First-principles data

A15 Ti₃Hg (space group Pm3̄n) by PBEsol => volume 17 Å³ per atom [measured: volume 17.44 Å³/atom (diffraction)]
YSbTe (space group I4/mmm) by PBEsol => resistivity at 300 K 24 μΩ cm
YBrCl₆ (space group C2/c) by r²SCAN+rVV10 => net magnetic moment 0.0 μB per atom
delafossite ScCuO2 (space group R-3m) by PBEsol => bulk modulus 149 GPa
AgIn₂Te₃I (space group P1) by r²SCAN+rVV10 => net magnetic moment 0.0 μB per atom
K₃AuSn₄ (space group Pmmn) by r²SCAN+rVV10 (remark: or more) => hole mass in the heaviest direction 50 mₑ
RbAgH₂ (space group I4̄2d) by r2SCAN => volume 17 Å³ per atom
MgAl₂ (space group P3̄m1) by PBEsol => density of states within about 0.2 eV of the Fermi level 0.361 states/eV per atom, mean Fermi velocity 11.58 10⁵ m/s
Li₁₁Cd₇Sn₂As₈ (space group P4̄m2) by r²SCAN+rVV10 => formation energy -0.5 eV per atom
rutile-type RuO₂ by PBE => density 6.93 g/cm³, energy above competing phases -422 meV/atom, cohesive energy 5.36 eV/atom, states at Fermi level 0.59 per eV per atom [measured: density 6.97 g/cm³ (tetragonal, relative density), cohesive energy 5.02 eV per atom (heats of formation)]
GeNBr (space group Pca2₁) by HSE06 => computed least direct gap 3.99 eV, density 4.05 g/cm³, energy above competing phases 2 meV/atom
Pt/Ru(0001) under −2% strain at 300 °C and 5 Pa by RPBE (remark: counted from water less hydrogen) => energy of adsorbed O 2.40 eV
KCa₄(BO₃)₃ (space group Amm2) by r2SCAN (remark: without LO-TO splitting) => highest zone-center phonon frequency 1333 cm⁻¹
Gd₂CO (space group I4₁/amd) by r2SCAN => density 8.93 g/cm³, energy above competing phases -19 meV/atom, cohesive energy 6.44 eV/atom, states at Fermi level 0.08 per eV per atom
K₅As₂O₄(N₃)₃ (space group Cm) by LDA => formation energy -0.9 eV per atom
CsKCl2 (space group P4/mmm) by HSE06 => computed band gap 6.6 eV
10H-SiC (space group P3m1) by PBE => density 3.17 g/cm³, energy above competing phases -204 meV/atom, cohesive energy 6.41 eV/atom [measured: SiC (2H wurtzite, P63mc): density 3.2 g/cm³ (single crystal, X-ray density, X-ray diffraction); SiC (phase not stated): cohesive energy 1185 kJ/mol]
γ-Er₂Si₂O₇ by HSE06 (remark: 4f moments left out) => net magnetic moment 0.0 μB per atom
L12 TiPt₃ (space group Pm3̄m) by r2SCAN => density 17.44 g/cm³, energy above competing phases -63 meV/atom, cohesive energy 6.35 eV/atom, states at Fermi level 0.25 per eV per atom
YCo₃Zn₂ (space group P6/mmm), double counting: fixed, kelvin: 600 by PBEsol+DMFT at 600 K with a fixed double counting, paramagnetic => paramagnet's gap by DMFT 0.0 eV, mass enhancement by DMFT 2.2, electronic heat capacity coefficient γ by DMFT, per formula unit 73.1 mJ/(mol K²), paramagnet's largest lasting local moment along one axis by DMFT 0.7 μB, largest instantaneous local moment along one axis by DMFT 1.52 μB
ScAlNAs (space group P3m1) by HSE06 => computed band gap 1.6 eV
AgC₄N₃ (space group P1̄) by r²SCAN+D4 (remark: without LO-TO splitting) => highest zone-center phonon frequency 2286 cm⁻¹
β-Si3N4 (space group P63/m), started as P63 by PBEsol => lowest optical phonon at the zone centre (negative if imaginary) 174.3 cm⁻¹, mean lattice thermal conductivity at 300 K 155.9 W/(m K), lattice thermal conductivity across the c axis at 300 K 103.9 W/(m K), lattice thermal conductivity along the c axis at 300 K 259.9 W/(m K), mean lattice thermal conductivity at 300 K with a single isotope of each element 162.8 W/(m K) [measured: thermal conductivity 29 W/(m K) (ceramic, hot-pressed sintered body), thermal conductivity 69 W/(m K) (in the basal plane, 300 K), thermal conductivity 180 W/(m K) (along c, 300 K)]
Ga₃PSb₂ (space group Imm2), (010)-oriented surface, 12.7 Å film by SCAN => surface electron affinity 4.3 eV
NaAcS₂ (space group R3̄m) by HSE06 => computed band gap 3.6 eV
LiMn₂Ti₃O₈ (space group C2/m) by r²SCAN+U => density 4.16 g/cm³, energy above competing phases 23 meV/atom
3R-MoS₂, 2D sheet, 1 layer by LDA => cleavage energy 0.2 J/m²
fluorite-type CoSi2 (space group Fm-3m), -2% uniaxial strain along [001] by PBEsol => density 5.126 g/cm³, mean distance to the nearest neighbour 2.297 Å, shortest distance from Si to its first shell of neighbours 2.297 Å, longest distance from Si to its first shell of neighbours 2.297 Å, mean transverse strain 0.761 % [measured: unstrained CoSi2 (cubic, Fm-3m): density 4.9 g/cm³ (298 K)]
ScTiBe4 (space group F-43m) by PBE => formation energy -0.1 eV per atom
Nb₉Cu (space group R3̄m) by r2SCAN => net magnetic moment 0.0 μB per atom
chalcopyrite AgGaSe₂ (space group I4̄2d) by PBEsol => shear modulus (Hill average) 18.66 GPa, Young's modulus (Hill average) 50.77 GPa, elastic constant C11 79.51 GPa, elastic constant C12 53.90 GPa, elastic constant C13 52.39 GPa [measured: C11 80.1 GPa (inelastic neutron scattering), C12 51.6 GPa (inelastic neutron scattering), C13 52.6 GPa (inelastic neutron scattering)]
Hg₂SiSBr₃ (space group P1̄) by HSE06 => computed least direct gap 2.51 eV